r2SCAN+rVV10 run on BiYCa in I4/mmm finished: ε′(633 nm) = 10, absorptive part ε2 of the complex permittivity for 633 nm light = 5.7
r²SCAN run on Rb2NpF6 in P-31m finished: E_form = -3.58 eV atom⁻¹
HSE run on demicheleite-(Br) (BiSBr) in Pnma, on the r2SCAN+rVV10 structure finished: theoretical electronic band gap = 2.68 eV; vs lab value: band gap = 1.95 eV (experimental value quoted from Springer Materials)
HSE run on MgLi₂GeSe₄ in Pmn2₁ finished: theoretical smallest direct gap = 2.83 eV, theoretical energy gap including spin-orbit interaction = 2.76 eV
HSE06+D3 run on RhInF₆ in C2/m, nanosheet, 3 layers finished: cleavage energy = 0.22 J/m²
r²SCAN run on TbOCl in P4/nmm, at 600 K finished: median phonon mean free path for heat conduction = 3.9 nm, median vg (heat carriers) = 2.6 km/s, τ_median of heat-conducting phonons = 1.7 ps
r2SCAN+U run on PbFe₃P₄O₁₄ in P2₁/c finished: G = 46.8 GPa, Young modulus = 121 GPa, Poisson's ratio ν = 0.29, mass density = 4.56 g/cc, bulk modulus (K) = 95.4 GPa, universal anisotropic index = 0.14
r2SCAN+U run on WCoMg₂O₆ in P2₁/c finished: avg. spin mag. moment per Co (own + induced) = 3 μB